Calculated properties

| compound | space group | system | functional | remark | result | measured |
|---|---|---|---|---|---|---|
| Cu5Al | Amm2 | - | r2SCAN | - | field gradient Vzz (Al) 0.10 ×10²¹ V/m²; field gradient's asymmetry (Al) 0.02; quadrupole coupling size (Al) 0.357 MHz; highest NQR line (Al) 0.107 MHz | - |
| TlWSbO₆ | #46 | - | r2SCAN | - | field gradient Vzz (Tl) 5.29 ×10²¹ V/m²; field gradient's asymmetry (Tl) 0.12; field gradient Vzz (W) 27.8 ×10²¹ V/m²; field gradient's asymmetry (W) 0.25; field gradient Vzz (Sb) -4.41 ×10²¹ V/m²; field gradient's asymmetry (Sb) 0.42 | - |
| CuMnVS4 | Imma | at 300 K | r2SCAN | - | median free path (heat carriers) 120 nm; median speed (heat carriers) 3.0 km/s; median lifetime (heat carriers) 30 ps | - |
| BaZn3S4 | P3121 | P on S's site | the study of a defect (r2SCAN+rVV10, along one configuration coordinate) | - | room-temperature width of the acceptor's emission band 0.35 eV; defect's Huang-Rhys factor 14.3 | - |
| YAl7N8 | Cm | - | GW (G₀W₀@r2SCAN) | - | calculated band gap 5.04 eV | - |
| MgIn₁₂Bi₃ | #123 | - | r2SCAN | - | mean Bader basin volume (Mg) 10.4 Å³; mean Bader basin volume (In) 27.6 Å³; mean Bader basin volume (Bi) 32.6 Å³ | - |
| CaHfF6 | Fm-3m | - | r2SCAN | - | shear modulus 24.7 GPa; Young's modulus 65.5 GPa; Poisson ratio 0.32; density 3.59 g/cm³; hydrostatic bulk modulus 62.1 GPa; universal anisotropy index 8.2 | - |
| BaP | #189 | T = 300 K | r2SCAN+rVV10 | - | median free path (heat carriers) 38 nm; median speed (heat carriers) 2.0 km/s; median lifetime (heat carriers) 16 ps | - |
| LaRhGa | #12 | in the LaCuGa lattice | r2SCAN | - | density of states within about 0.2 eV of the Fermi level 0.711 states/eV per atom; Drude plasma energy (mean over directions) 3.329 eV; resistivity times mean free path, ρλ (mean over directions) 17.47 10⁻¹⁶ Ω m² | - |
| CeIrSi₃ | #107 | - | r2SCAN | - | resistivity times mean free path along worst axis 38.4 ×10⁻¹⁶ Ω m² | - |
| Si2C3H6Cl4 | P-1 | - | r2SCAN+rVV10 shifted to the HSE06 gap | - | refractive index at long wavelengths 1.67; electronic permittivity 2.79; refractive index at 589 nm 1.69; birefringence at long wavelengths 0.048; birefringence at 589 nm 0.050; Abbe number 51 | - |
| Co₃Ni₂ | #166 | - | PBEsol+DMFT | - | largest lasting moment of a d shell in the paramagnet 0.847 μB; largest instantaneous moment of a d shell 1.644 μB; mass enhancement of the quasiparticles 2.244 | - |
| Pd₂CuAu₆ | #12 | - | r2SCAN | - | mean interband ε2 from 800 to 2500 nm 26 | - |
| MgScCu2 | Fm-3m | - | r2SCAN-L | - | formation energy -0.21 eV/atom | - |
| Fe4IrCoSi2 | P-4m2 | - | r2SCAN | - | volume 11.5 Å³/atom | - |
| Ni₉IrPt₂ | #123 | - | r2SCAN | - | electrons per atom (filled shells, Ni 3d) 8.7; band centre from the Fermi level (filled shells, Ni 3d) -2.32 eV; electrons per atom (filled shells, Ir 5d) 8.1; band centre from the Fermi level (filled shells, Ir 5d) -3.47 eV; electrons per atom (filled shells, Pt 5d) 9.1; band centre from the Fermi level (filled shells, Pt 5d) -3.93 eV | - |
| Mg3HfSn4I18 | C2 | (001) surface | r2SCAN | - | surface ionization energy 5.90 eV | - |
| A-lanthanum oxide | - | defect pair of a fluorine substitutional on oxygen and a zirconium substitutional on lanthanum | HSE06 | - | net spin moment (charge +2) 0 μB; net spin moment (charge +1) 1 μB; net spin moment (charge 0) 0 μB | - |
| alpha-Eu₂GeS₄ | - | - | r2SCAN | - | formation energy -1.59 eV/atom | - |
| CrSeBr | - | Sb substituting for Se in a sheet, 1 in 12 | r2SCAN | doubtful | ionization potential 5.98 eV | - |
| Sn₁₆(AsF₃)(BF₄)₇F₂₅ | #8 | - | r2SCAN+rVV10 | - | formation energy -2.68 eV/atom | - |
| ScCoSi | #62 | - | r2SCAN | - | percent change of axes for 1 percent of volume (a) 0.37; percent change of axes for 1 percent of volume (b) 0.27; percent change of axes for 1 percent of volume (c) 0.36 | - |
| A-type Lu2O3 | P-3m1 | - | MACE-MPA-0 (machine-learned potential) | - | elastic constant C44 89.21 GPa; Poisson's ratio (Hill average) 0.350; longitudinal speed of sound in a polycrystal 4.789 km/s; transverse speed of sound in a polycrystal 2.301 km/s; elastic Debye temperature 330.2 K | Lu2O3 (Ia-3): Poisson's ratio = 0.287 (polycrystal, 95.7% dense, 293 K, sonic resonance); Lu2O3 (Mn2O3 type, Ia-3): longitudinal speed of sound = 5.073 km/s (polycrystal, 293 K, 96% dense, resonance), transverse speed of sound = 2.772 km/s (polycrystal, 293 K, 96% dense, resonance), Debye temperature = 376.1 K (polycrystal, 293 K, from elastic constants, 96% dense) |
| Cu₂Ga₂S₃Se | #8 | - | HSE06 | - | calculated band gap 1.23 eV | CuGaS1.5Se0.5 (alloy, I-42d): band gap = 2.29 eV (experimental value quoted from Samanta) |
| CsSnSb(110) | #12 | slab thickness = 8.4 Å | r2SCAN | - | surface electron affinity 3.15 eV | - |
| In₃Al₂P₃Sb₂ | #44 | +0.5% uniaxial strain parallel to [100] | MACE-MPA-0 (machine-learned potential) | - | energy relative to the unstrained cell 0.155 meV/atom; uniaxial stress, positive in tension 0.360 GPa | - |
| antiperovskite Sr₃SnO | #221 | - | HSE06 | - | calculated band gap 0.18 eV | - |
| In₇S₁₀(112̄0) | #155 | top layer 2 S, then 2 In, from the bulk band edges | HSE06 | - | surface ionization energy 7.29 eV | - |
| Ca2Ir12Si7 | P-6 | - | r2SCAN | - | calculated band gap 0.00 eV | - |
| TiNbMoSi₅ | #123 | - | PET-OMat-S (machine-learned potential) | doubtful: it relaxed to a cell whose proportions differ from the given one's by over 8% | formation energy -0.03 eV/atom | - |
| Sr₂CeYCu₂RuO₁₀ | #107 | - | r2SCAN | - | formation energy -2.41 eV/atom | - |
| a-Al₀.₄₆Si₀.₄₃Y₀.₀₆Sr₀.₀₅Ox | - | - | a learned potential | - | density 2.795 g/cm³; number density 73.933 atoms/nm³; mean coordination of the cations 4.437 | - |